* α-GeTe in R3m, no. 160, at 1 GPa: DFT-PBE volume 27.2 Å3/atom; vs experiment: GeTe (Fm-3m) at ambient pressure: volume = 27.27 Å³/atom (diffraction)